Simulation summary

r2SCAN + SOC gives holes in gallium aluminum telluride (GaAl2Te3) in C2/m a S (300 K, doping 1e+18 cm⁻³) of 509 uV/K, a S (300 K, doping 1e+19 cm⁻³) of 313 uV/K, a S (300 K, doping 1e+20 cm⁻³) of 134 uV/K and a S (300 K, doping 1e+21 cm⁻³) of 28 uV/K.
r2SCAN+rVV10 gives C8H14N6S2Zn in P-1 an energy above the convex hull of 213 meV/atom, a cohesive energy of the solid of 4.31 eV per atom and a crystal density of 1.74 g/cc.
r²SCAN gives the Sr-Mg-Zn-Ga compound SrMgZnGa2 in I-4m2 a plasma frequency of 5.53 eV, a square root of the mean-square Fermi velocity of 8.59 ×10⁵ m/s, a resistivity–mean free path product (ρλ) of 14.1 ×10⁻¹⁶ Ω m², a lowest free-carrier plasma energy of 5.02 eV, a plasma frequency along the direction where it is highest of 6.43 eV and a ρ_0λ along the best axis of 11.0 ×10⁻¹⁶ Ω m².
r²SCAN predicts that the V-Ru compound V10Ru in C2/m (+2% (001) biaxial strain) has a largest V–ligand distance in the first coordination shell of 2.649 Å and an ε_⊥ (normal to the (001) plane) of -2.914 %.
SOGGA predicts that gold bismuth arsenide (AuBiAs) in P213 has an E_f of -0.02 eV per atom.
r2SCAN+rVV10 gives indium sulfide (In2S3) in R-3m a volume of 22.4 A^3/atom. In experiments on In2S3 (R-3c), the volume is 21.83 Å³/atom (diffraction).
r2SCAN+rVV10 predicts that melt-quenched amorphous B:H (78 at.% B and 22 at.% H, 1.967 g/cm3) (remark: a learned potential made the glass; the alloy has partly unmixed; this method failed its lab check; its conductivities tend to be low) has an Allen-Feldman thermal conductivity at 100 K of 0.365 W/mK, an Allen-Feldman thermal conductivity at 150 K of 0.579 W/mK, an Allen-Feldman thermal conductivity at 200 K of 0.763 W/mK, an Allen-Feldman thermal conductivity at 250 K of 0.914 W/mK, an Allen-Feldman thermal conductivity at 400 K of 1.20 W/mK and an Allen-Feldman thermal conductivity at 500 K of 1.30 W/mK.
HSE06 + SOC gives Al0.4375Ga0.5625P/Al0.0625Ga0.9375P, pseudomorphic on GaP(001) a conduction band offset (second layer relative to the first layer) of 0.227 eV, a valence band offset (first layer relative to the second layer) of -0.218 eV, a calculated energy gap of the first layer of 2.216 eV and a calculated energy gap of the second layer of 2.225 eV.
r2SCAN with HSE06 band edges predicts that a Mg(Al) center in lanthanum beryllium aluminum sulfide (La3BeAlS7) in P63 (under the most favorable growth conditions for the defect) has a formation energy at the VBM for charge state +1 of 1.42 eV, a formation energy at the VBM for charge state 0 of 0.83 eV and a formation energy at the VBM for charge state -1 of 0.87 eV.
r2SCAN's bands fitted to HSE06's (with spin-orbit coupling) gives CdAlSbTe in R3m a band-gap energy of the bands employed, from HSE06 with spin-orbit coupling (SOC) of 1.52 eV.
r²SCAN gives the Y-Mg-Cu compound Y4MgCu5 in P4/mmm an interband ε_2 at 0.5 eV of 86, an interband ε_2 at 0.75 eV of 45, an interband ε_2 at 1 eV of 26, an interband ε_2 at 1.25 eV of 18, an interband ε_2 at 1.5 eV of 12 and an interband ε_2 at 2 eV of 9.5.
r²SCAN predicts that the (0 0 1) facet of Cu2Hg3Ga2S2Cl6 in P-1 has a surface energy γ of 0.13 J m-2.
PET-MAD-S 1.6 (machine-learned potential) gives Hg3Zn2S5 in Imm2 an E_f of -0.53 eV per atom.
r²SCAN gives barium strontium aluminum germanide (BaSrAl2Ge2) in P-3m1 a shear modulus of 38.3 GPa, an elastic modulus of 91.3 GPa, a Poisson's ratio of 0.19, a crystal density of 4.35 g/cc, an incompressibility K of 47.2 GPa and a universal anisotropy factor A_U of 0.26.
r2SCAN+U gives vanadium oxide (VO2) in P1 (remark: without LO-TO splitting) a highest-frequency Γ mode without LO–TO splitting of 805 cm-1. Experimentally, VO2 (low-temperature phase, P21/c) has a highest zone-centre phonon of 710 cm⁻¹ (infrared-active, E perpendicular to a_m, infrared spectroscopy).
r2SCAN+rVV10 predicts that AsSe2 in C2 has a calculated band-gap energy of 1.28 eV.